Task: estimate the PBEsol+DMFT at 600 K with a fixed double counting, paramagnetic result for cubic Ni6Ga2C (Fm-3m, #225) (double counting: fixed, kelvin: 600).
Answer: paramagnet's gap by DMFT 0.0 eV, mass enhancement by DMFT 1.3, electronic heat capacity coefficient γ by DMFT, per formula unit 19.8 mJ/(mol K²), paramagnet's largest lasting local moment along one axis by DMFT 0.1 μB and largest instantaneous local moment along one axis by DMFT 1.03 μB

Task: estimate the PBEsol with a tuned U result for a hole in corundum Ga2O3 at strains of +1% and +1%.
Answer: self-trapping energy 0.640 eV, hopping barrier 0.423 eV and optical depth 2.31 eV

Task: estimate the HSE06 hybrid DFT result for monoclinic Tl2Te3 (C2/c, #15).
Answer: calculated band gap 1.11 eV
In the lab, it shows a band gap of 0.7 eV (single crystal, conductivity and Hall effect).

Task: estimate the DFT-LDA result for B19 MoPt ((010) in-plane biaxial strain of +2.25%).
Answer: volume 15.1 Å³ per atom

Q: What does SevenNet-0+D3(BJ) (machine-learned potential) give for NaCl ((001) in-plane biaxial strain of +0.75%)?
A: The volume is 22.0 Å³ per atom.
As measured, unstrained NaCl (Fm-3m) has a volume of 22.19 Å³/atom (diffraction).

Q: What does PBEsol, Reuss's bound at 300 K give for orthorhombic Pd3Ag2HgTe2 (Pmma, #51)?
A: The Reuss bulk modulus at 300 K by PBEsol is 112 GPa.

Task: estimate the MACE-MPA-0 (machine-learned potential) result for tetragonal TaNb2 (I4/mmm, #139).
Answer: volume 18.3 Å³ per atom

Task: estimate the r2SCAN+U result for hexagonal Cs2Co2O5 (P6_3, #173).
Answer: largest atomic moment 2.79 μB, magnetisation 0.00 T and lead of parallel spins over the best other order -441 meV per magnetic atom

Q: What does DFT (PBEsol) give for hexagonal Ba2GaSiC6 (P-6m2, #187)?
A: The formation energy is -0.28 eV per atom.

Task: estimate the LDA result for H in Pd–200 ppm Y at 25 °C and +0.6 GPa (remark: positive pressure is hydrostatic tension).
Answer: migration barrier 0.318 eV, trap's binding energy 0.0407 eV, log10 of the apparent Sieverts' constant in mol/(m³ Pa^½) 7.19 and log10 of the permeability in mol/(m s Pa^½) -4.662

Q: What does r2SCAN+rVV10 give for the (11-20) surface of Ba3ScTe2S3 (P63/mcm)?
A: The work function is 1.95 eV.

Task: estimate the r2SCAN meta-GGA result for Sr4Pt3 (P4/mmm).
Answer: formation energy -0.76 eV per atom

Q: What does r2SCAN meta-GGA give for Li5SbSe (P4/mmm)?
A: The formation energy is -1.00 eV per atom.

Q: What does PBEsol, quasi-harmonic to first order give for Li6AuZn (Pm-3)?
A: The mean linear thermal expansion at 300 K by PBEsol is 36.5 10⁻⁶/K, the mean Grüneisen parameter at 300 K by PBEsol is 1.31 and the thermal pressure coefficient at 300 K by PBEsol is 3.07 MPa/K.

Task: estimate the r2SCAN+D3(BJ)-ATM result for SiSSe (P3m1) (+2.25% shear strain between [1-100] and [0001]).
Answer: static dielectric constant 11.9

Q: What does r2SCAN meta-GGA give for hexagonal Au6In2Ga (P-62m, #189)?
A: The density is 14.85 g/cm³, the energy above competing phases is 80 meV/atom, the cohesive energy is 3.22 eV/atom and the states at Fermi level is 0.26 per eV per atom.

Task: estimate the MACE-MPA-0 (machine-learned potential) result for MgZnSe2 (R-3m).
Answer: elastic constant C44 29.46 GPa, Poisson's ratio (Hill average) 0.298, longitudinal speed of sound in a polycrystal 4.605 km/s, transverse speed of sound in a polycrystal 2.470 km/s and elastic Debye temperature 302.2 K

Task: estimate the DFT (PBEsol) result for cubic ReO3 (P = 10 GPa).
Answer: lattice constant a 3.703 Å, density 7.660 g/cm³, mean distance to the nearest neighbour 1.851 Å, shortest distance from Re to its first shell of neighbours 1.851 Å, longest distance from Re to its first shell of neighbours 1.851 Å and change in volume -3.496 %
As measured, ReO3 (D0_9, Pm-3m) at ambient pressure has a density of 7.38 g/cm³. As measured, ReO3 (ReO3 type, Pm-3m) at ambient pressure has a = 3.752 Å.

Task: estimate the DFT (PBEsol) result for GaAs ((001) in-plane biaxial strain of +3%).
Answer: transverse speed of sound in a polycrystal 2.818 km/s and elastic Debye temperature 324.5 K
In the lab, unstrained GaAs (F-43m) shows a transverse speed of sound of 3.35 km/s (single crystal, 300 K, piezoelectrically active shear mode). In the lab, unstrained GaAs (zinc blende, F-43m) shows a Debye temperature of 360 K (calorimetric).

Q: What does r2SCAN meta-GGA give for Cs2Sr(O2)2 (I-42d)?
A: The formation energy is -1.58 eV per atom.

Task: estimate the r2SCAN meta-GGA result for hexagonal ordered Ta0.5Nb0.5B (P-6m2, #187).
Answer: volume 14.6 Å³ per atom

Task: estimate the DFT (PBEsol) result for ScY2GaN4 (R-3m).
Answer: density 5.905 g/cm³, mean distance to the nearest neighbour 2.276 Å, lattice constant a 3.290 Å, lattice constant c 31.37 Å and mean distance from the Y site to its 6 nearest neighbours 2.362 Å

Q: What does r2SCAN meta-GGA give for rhombohedral LuCrSeS (R3m, #160)?
A: The formation energy is -1.27 eV per atom.

Q: What does r2SCAN linear response, mean field give for monoclinic BaSrNi2O4 (C2/m, #12) (transition: Néel)?
A: The mean-field Néel temperature by linear response is 821 K.